First-principles data

formula, space group, case, method, remark, result, measured
hexagonal Li3P, "P63/mmc, no. 194", external pressure of 12 GPa, HSE06@PBE, -, calculated band gap 0.99 eV, -
Cu5Si, "P-62m, no. 189", -, mBEEF, -, formation energy -0.04 eV per atom, -
CaHf4TiCo4PtSb6, "P3m1, no. 156", temperature: 300, Boltzmann equation in the hybrid HSE06, -, "mean width of the phonons, as a share of their frequency, in HSE06 at 300 K 0.5 %; share of the lattice thermal conductivity that is tunnelling between modes at 300 K by the Boltzmann equation in HSE06 2.30 %", -
Cs2Ag4CdFe6F26, R-3m, -, r2SCAN, -, "magnetisation with spins free to turn 0.00 T; lead of the lowest order, collinear or not, over parallel spins 87 meV per magnetic atom", -
BiIrS, "P21/c, no. 14", -, r2SCAN, -, "electrons per atom (filled shells, Bi 6s) 1.8; band centre from the valence band top (filled shells, Bi 6s) -11.27 eV; electrons per atom (filled shells, Bi 6p) 3.0; band centre from the valence band top (filled shells, Bi 6p) -3.59 eV; electrons per atom (filled shells, Ir 5d) 7.9; band centre from the valence band top (filled shells, Ir 5d) -2.94 eV", -
FeIr4Ga3, P4/mmm, -, r2SCAN, -, field gradient Vzz (Fe) -0.59 ×10²¹ V/m²; field gradient's asymmetry (Fe) 0.00, -
FrIn3Br8, "P-3m1, no. 164", -, HSE06, -, calculated least direct gap 3.00 eV; calculated band gap with spin-orbit coupling 2.67 eV; calculated least direct gap with spin-orbit coupling 2.94 eV, -
MgIrZn, Imma, -, r2SCAN, -, field gradient Vzz (Mg) 0.90 ×10²¹ V/m²; field gradient's asymmetry (Mg) 0.68; quadrupole coupling size (Mg) 4.31 MHz; highest NQR line (Mg) 1.20 MHz; field gradient Vzz (Zn) -11.3 ×10²¹ V/m²; field gradient's asymmetry (Zn) 0.92, -
Al6C3N2, "R-3m, no. 166", free holes, r²SCAN+SOC, "The undoped crystal's own electrons and holes change the coefficient by 10 μV/K or more up to 10²⁰ per cm³ at 300 K, up to 10²¹ at 600 K and up to 10²¹ at 900 K, and the second set's often at heavier doping and lower temperature too. Those values, of which some even have their sign reversed, hang on the gap, and on giving electrons and holes the same relaxation time. r2SCAN can close a real gap. HSE06 gives these bands a gap of 0.40 eV", Seebeck coefficient at 600 K (doping 1e+18 per cm³) -80 μV/K; Seebeck coefficient at 600 K (doping 1e+19 per cm³) -79 μV/K; Seebeck coefficient at 600 K (doping 1e+20 per cm³) -58 μV/K; Seebeck coefficient at 600 K (doping 1e+21 per cm³) 82 μV/K, -
RbKLi2Te2, P4mm, -, r²SCAN+rVV10, -, electron density of states mass 0.27 m_e; effective density of conduction states at 300 K 3.6e+18 per cm³; distance to the next conduction band 0.47 eV; hole mass 1.1 m_e; hole density of states mass 3.5 m_e; effective density of valence states at 300 K 1.6e+20 per cm³, -
dittmarite-type NH4CoPO4·H2O(110) surface, -, "outermost layer H, subsurface a half layer of H, O and O", r²SCAN+U+rVV10, -, moment within spheres of topmost atoms (Co) 2.55 μB, -
Hf5TaRu4, "P4/mmm, no. 123", -, r2SCAN, -, reflectance (450 nm) 46 %; reflectance (550 nm) 51 %; reflectance (633 nm) 55 %; reflectance (650 nm) 55 %, -
YBiO4, P2/c, electrons, r²SCAN+SOC, -, Seebeck coefficient at 900 K (doping 1e+18 per cm³) -530 μV/K; Seebeck coefficient at 900 K (doping 1e+19 per cm³) -336 μV/K; Seebeck coefficient at 900 K (doping 1e+20 per cm³) -158 μV/K, -
Ru4Ni5, "I4/mmm, no. 139", -, PBEsol, without LO-TO splitting, highest zone-center phonon 276 cm⁻¹, -
cinnabar CdTe, "P3121, no. 152", -, PBEsol, without LO-TO splitting, highest zone-center phonon 170 cm⁻¹, CdTe (F-43m): highest zone-centre phonon = 141 cm⁻¹ (Raman scattering)
In3SnO6, "R-3, no. 148", -, r2SCAN, -, rms displacement along one axis at 298 K (In) 0.071 Å; rms displacement along one axis at 298 K (Sn) 0.066 Å; rms displacement along one axis at 298 K (O) 0.085 Å, -
Zr4Fe, I4/m, -, r2SCAN, -, formation energy 0.03 eV per atom, -
Ca2CuF6, "Cmce, no. 64", evaluated at temperature T = 300 K, r2SCAN, -, median free path (heat carriers) 21 nm; median speed (heat carriers) 3.0 km/s; median lifetime (heat carriers) 5.8 ps, -
Ba2TiS4, "P21/m, no. 11", Nb(Ti) center, r²SCAN+rVV10 with HSE06 band edges, further charges may be stable, emission width at 300 K (hole capture at charge 0) 0.41 eV, -
Mg2GeSe4, Pnma, "interstitial Se, in the growth that favours it most", r²SCAN with HSE06 band edges, further charges may be stable, formation energy with Fermi level at valence band top (charge -2) 6.22 eV, -
Sr2Ni3, "Immm, no. 71", -, AM05, -, density of states within about 0.2 eV of the Fermi level 0.644 states/eV per atom, -
Ca2MnAl3(20-21) surface, "P63/mmc, no. 194", -, r2SCAN, -, surface energy 1.07 J/m², -
Ag4SiO4, "P42/n, no. 86", free holes, r²SCAN+SOC, "The undoped crystal's own electrons and holes change the coefficient by 10 μV/K or more up to 10¹⁸ per cm³ at 900 K, and the second set's often at heavier doping and lower temperature too. Those values hang on the gap, and on giving electrons and holes the same relaxation time. r2SCAN usually makes a gap too narrow. HSE06 gives these bands a gap of 1.84 eV", highest power factor over relaxation time (300 K) 8.7 ×10¹⁰ W/(m K² s); highest power factor over relaxation time (600 K) 20 ×10¹⁰ W/(m K² s); highest power factor over relaxation time (900 K) 26 ×10¹⁰ W/(m K² s), -
(SOF3)(AsF6), Pnma, -, r²SCAN+rVV10, -, volume 13.2 Å³ per atom, volume = 14.15 Å³/atom (diffraction)
ScHfZrAl3, "Imm2, no. 44", -, PET-OMAD-S (machine-learned potential), -, transverse speed of sound in a polycrystal 2.968 km/s; elastic Debye temperature 370.7 K, -
Co(0001)/TiO2(001) (brookite structure), -, -, r²SCAN+rVV10, this method failed a lab check: a work of adhesion's change between two substrates, work of separation 1.37 J/m²; work of adhesion (at most twice the metal's surface energy) 1.37 J/m²; contact angle 118 degrees, -
YScMg3, "P-1, no. 2", -, r2SCAN, -, nearest neighbours (Mg–Mg) 2.92 Å; nearest neighbours (Sc–Mg) 2.95 Å; nearest neighbours (Y–Mg) 3.19 Å, -
CaNiAl5, P4/mmm, -, r2SCAN, -, elastic constant (C11) 185 GPa; elastic constant (C12) 33.2 GPa; elastic constant (C13) 35.0 GPa; elastic constant (C33) 180 GPa; elastic constant (C44) 62.6 GPa; elastic constant (C66) 61.1 GPa, -
monoclinic NiP2, -, -, r²SCANh, -, calculated band gap 1.13 eV, "optical gap = 0.73 eV (300 K, direct)"
CdP2, "Pna21, no. 33", -, evGW0 from r²SCAN, -, least direct gap by evGW0 2.60 eV, "CdP2 (P43212): band gap = 2.02 eV (single crystal, 293 K)"
NaAgCaCl4, Imma, -, r²SCAN+rVV10 shifted to the HSE06 gap, -, refractive index at 589 nm (along a) 1.70; refractive index at 589 nm (along b) 1.72; refractive index at 589 nm (along c) 1.72, -
C5H4Br13Cu5N, "P-1, no. 2", -, r²SCAN+rVV10 shifted to the HSE06 gap, -, refractive index at 589 nm (at 17° from a) 1.95; refractive index at 589 nm (at 23° from b) 2.45; refractive index at 589 nm (nearly perpendicular to the ab plane) 3.70, -